Computed values

We ran TASK on K<sub>4</sub>ZnAs<sub>2</sub> [R-3m, #166] (at 1 GPa) and found that its calculated smallest direct gap is 2.853 eV.
In the lab, PbSbO2I (alloy, I4/mmm) shows a band gap of 2.48 eV (UV/Vis diffuse reflectance). When PbSbO<sub>2</sub>I [Cmcm, #63] is calculated with HSE06, the calculated least direct gap is 2.78 eV.
We ran HSE06 on Cu<sub>3</sub>TeS<sub>3</sub>Br [R3m, #160] and found that its calculated least direct gap is 1.96 eV.
When ordered Hf<sub>0.5</sub>Zr<sub>0.5</sub>N [P-6m2, #187] is calculated with PBEsol, the elastic constant C33 is 557.9 GPa, the elastic constant C44 is 127.7 GPa, the Drude plasma energy (mean over directions) is 5.015 eV, the Drude plasma energy (in the basal plane) is 3.530 eV, the Drude plasma energy (along c) is 7.109 eV and the resistivity times mean free path, ρλ (mean over directions) is 13.33 10⁻¹⁶ Ω m².
When Pb<sub>2</sub>IBrF<sub>2</sub> [P4mm, #99] is calculated with r2SCAN+rVV10, the bulk modulus is 36 GPa.
When rock-salt MgS is calculated with PBE, the Poisson's ratio (Hill average) is 0.217, the longitudinal speed of sound in a polycrystal is 7.415 km/s, the transverse speed of sound in a polycrystal is 4.459 km/s and the elastic Debye temperature is 562.2 K.
When CoRhO<sub>4</sub> [P2/m, #10] is calculated with r²SCAN, the density is 6.64 g/cm³, the energy above competing phases is 10 meV/atom, the cohesive energy is 4.61 eV/atom and the states at Fermi level is 0.26 per eV per atom.
When In4Sb3P [Pmm2] is calculated with r2SCAN+rVV10, the volume is 32.1 Å³/atom.
When Ni<sub>3</sub>O<sub>2</sub>(AsO<sub>4</sub>) [P-1, #2] is calculated with r2SCAN+U, the density is 5.55 g/cm³ and the states at Fermi level is 0.06 per eV per atom.
We ran r2SCAN, for one domain at 0 K on NaMg<sub>2</sub>Se<sub>2</sub>Cl [Cmc2<sub>1</sub>, #36] and found that its size of the longitudinal piezoelectric coefficient d along c is 18.2 pC/N.
We ran r²SCAN on Ba<sub>2</sub>ZnO<sub>3</sub> [Cmcm, #63] and found that its formation energy is -2.40 eV/atom.
When ZnIn2Cl4 [Pnma] is calculated with HSE06, the calculated band gap is 4.07 eV.
We ran r2SCAN+U+rVV10 on Sr<sub>2</sub>Co<sub>2</sub>O<sub>5</sub> [Pmc2<sub>1</sub>, #26] and found that its density is 5.23 g/cm³ and its energy above competing phases is 12 meV/atom.
When Sc<sub>5</sub>N<sub>4</sub> [R-3m, #166] is calculated with r²SCAN, the formation energy is -1.94 eV/atom.
When LiH6AsO6 [P3] is calculated with r2SCAN+rVV10, the calculated least direct gap is 5.21 eV.
We ran PBE on the (100) surface of BaZrGe2 [Pmn21] (7.8 Å film) (remark: doubtful: it includes the strain energy of another functional's geometry) and found that its surface energy is 0.42 J/m2.
When InGaNAs [R3m, #160] is calculated with PET-OMat-S (machine-learned potential), the lowest optical phonon at the zone centre (negative if imaginary) is 70.13 cm⁻¹.
When Al(SO4)F [C2/c] is calculated with HSE06, the calculated least direct gap is 8.40 eV and the density is 3.05 g/cm³.
When olivine-type Ca<sub>2</sub>SiSe<sub>4</sub> is calculated with r2SCANh, the calculated least direct gap is 3.50 eV, the density is 3.55 g/cm³ and the energy above competing phases is -7 meV/atom.
Measurements on BiFeO3 (R3c) find a density of 8.4 g/cm³. When T-phase BiFeO<sub>3</sub> is calculated with r2SCAN+rVV10, the density is 8.01 g/cm³, the energy above competing phases is 16 meV/atom and the cohesive energy is 4.73 eV/atom.
We ran rVV10 on Li2CuSn [F-43m] and found that its formation energy is -0.31 eV/atom.
Measurements on HfSi (FeB type, Pnma) find a density of 10.27 g/cm³. When HfSi [Cmmm, #65] is calculated with PBE, the density is 9.704 g/cm³, the mean distance to the nearest neighbour is 2.720 Å, the lattice constant a is 3.896 Å, the lattice constant b is 4.780 Å, the lattice constant c is 3.796 Å and the mean distance from the Hf site to its 12 nearest neighbours is 2.952 Å.
We ran r2SCAN+U+rVV10 on VMoCl<sub>6</sub> [Fdd2, #43] and found that its largest atomic moment is 2.15 μB, its magnetisation is 0.31 T and its lead of parallel spins over the best other order is 0.8 meV per magnetic atom.
When a 2D slab of HfPt<sub>2</sub>SSe<sub>5</sub> [Cm, #8] (2 ML) is calculated with PBE+D3(BJ) (remark: doubtful: the cells may differ in a second way, such as a distortion that only some of them made, so their differences needn't come from the stated change), the cleavage energy is 0.48 J/m2.
When GaP with 37% GaAs, doped with 10^19.15 cm⁻³ Be, grown at 850 °C with anion share 0.7 is calculated with r2SCAN, the log10 of the holes per cm³ is 19.15, the acceptor level is 0.0322 eV and the supersaturation is -0.401 eV.
We ran rVV10 on a 2D slab of α-GeSe (4 ML) and found that its cleavage energy is 0.49 J/m2.
When TiWTaC [P-6m2, #187] is calculated with PET-OMAD-S (machine-learned potential), the volume is 13.9 Å³/atom.
When K<sub>3</sub>Au<sub>3</sub>Sb<sub>2</sub> [R-3m, #166] is calculated with HSE06, the calculated least direct gap is 1.55 eV.
When a 2D slab of ordered MoS<sub>1.5</sub>Se<sub>0.5</sub> [Pm, #6] (1-layer-thick film) is calculated with LDA, the cleavage energy is 0.34 J/m2.
When NiMn(BO3)2 [R-3] is calculated with r²SCAN, the density is 4.54 g/cm³, the energy above competing phases is 12 meV/atom and the cohesive energy is 5.86 eV/atom.
We ran r2SCAN+rVV10 on Li<sub>2</sub>PtP<sub>2</sub> [P2<sub>1</sub>/c, #14] and found that its formation energy is -0.83 eV/atom.
As measured, KScF4 (C2/m) has a volume of 16.71 Å³/atom (293 K, diffraction). When KScF<sub>4</sub> [Cmcm, #63] is calculated with PBEsol, the volume is 16.8 Å³/atom.